compound & space group & system & method & remark & result & lab value \\
\hline
InAl₄AsSb₄ & R3m, rhombohedral & +0.75% uniaxial strain along [11-20] & r²SCAN & - & lowest optical phonon at the zone centre (negative if imaginary) 32.17 cm⁻¹ & - \\
Na(110)/Zr-ended ZrB₂(0001) stack & - & - & r²SCAN+rVV10 & - & work of separation 1.25 J/m²; work of adhesion (at most twice the metal's surface energy) 0.53 J/m²; contact angle 0 degrees; spacing 3.08 Å & - \\
ordered In₀.₅Al₀.₅N & Pmc2₁, orthorhombic & magnesium atom occupying an indium lattice site & HSE & further charges may be stable & transition level above valence band (0/-1) 0.44 eV; transition level below conduction band (0/-1) 2.07 eV & - \\
Rb₂Hg₂PtBr₈ & C2/m, monoclinic & - & r²SCAN+rVV10 & - & energy above hull 17 meV/atom; cohesive energy 2.59 eV/atom; density 5.76 g/cm³; formation energy with spin-orbit coupling -0.954 eV/atom & - \\
(123̄2)-oriented Nb₃Mo₃SnGe surface & R3, rhombohedral & - & r²SCAN & - & surface energy 2.41 J/m2 & - \\
AgInP₂Se₆ & P3̄1c, trigonal & - & r²SCAN+rVV10 shifted to the HSE06 gap & - & theoretical onset above band gap 0.65 eV; onset of direct absorption at 10 per μm 2.86 eV; direct absorption at 589 nm 1.0 per μm; efficiency of an ideal solar cell 0.5 μm thick by direct absorption 15.4 % & - \\
(112̄0)-oriented CoAg₃Cu₂ surface & P3m1, trigonal & 8.2 Å film & GGA-PBEsol & - & surface energy 1.27 J/m2 & - \\
SrLiAs & P6₃/mmc, hexagonal & - & PET-OMat-S (machine-learned potential) & - & lowest optical phonon at the zone centre (negative if imaginary) 85.81 cm⁻¹ & - \\
HfRuP & P6̄2m, hexagonal & - & r²SCAN & - & shear modulus 100 GPa; Young's modulus 263 GPa; Poisson ratio 0.31; density 11.5 g/cm³; hydrostatic bulk modulus 235 GPa; universal anisotropy index 0.05 & - \\
LiAgTeBr₆ & R3, rhombohedral & - & HSE06+BSE & - & binding energy of the lowest direct exciton 0.866 eV; energy of the lowest bright exciton 2.377 eV & - \\
ottemannite Sn₂S₃ & Pnma, orthorhombic & - & PBE0 & - & formation energy -0.44 eV/atom & formation enthalpy = -254.5 kJ/mol (powder, 298 K, Knudsen effusion mass loss) \\
Pt2Ge & P4/nmm & - & r²SCAN & - & states at Fermi level with spin-orbit coupling 0.18 per eV per atom & - \\